DFT results

self-consistent phonons (a learned potential corrected by PBEsol, on DFT's structure as the potential relaxed it when warm) run on tetragonal KN₃ (No. 140), temperature: 300 finished: lowest static phonon frequency in the superlattice at 300 K (SCPH, PBEsol-corrected potential) = 43 cm⁻¹, static frequency ω of the lowest-lying unit-cell-doubling phonon at T = 300 K by SCPH on a PBEsol-corrected potential = 61 cm⁻¹, static frequency of the lowest zone-centre optic mode at 300 K from SCPH using a potential corrected to PBEsol = 86 cm⁻¹, lattice anharmonicity σ from SCPH at 300 K, structure optimised using a machine-learned force field with a PBEsol correction = 0.29, V_atom (300 K, SCPH, PBEsol-corrected machine-learned force field) = 16.98 Å³ per atom, vibrational free energy at 300 K (SCPH, PBEsol-corrected ML potential) = 47.7 meV per atom [observed: volume 16.62 Å³/atom (diffraction)]
self-consistent phonons (a learned potential corrected by PBEsol, on DFT's structure as the potential relaxed it when warm) run on orthorhombic KF₃ (No. 58), temperature: 300 finished: lowest static phonon frequency in the superlattice at 300 K (SCPH, PBEsol-corrected potential) = 20 cm⁻¹, static frequency ω of the lowest-lying unit-cell-doubling phonon at T = 300 K by SCPH on a PBEsol-corrected potential = 23 cm⁻¹, static frequency of the lowest zone-centre optic mode at 300 K from SCPH using a potential corrected to PBEsol = 50 cm⁻¹, static frequency of the lowest zone-centre optic mode, provided it is polar, at 300 K from SCPH using a potential corrected to PBEsol = 50 cm⁻¹, lattice anharmonicity σ from SCPH at 300 K, structure optimised using a machine-learned force field with a PBEsol correction = 0.48, vibrational free energy at 300 K (SCPH, PBEsol-corrected ML potential) = -21.4 meV per atom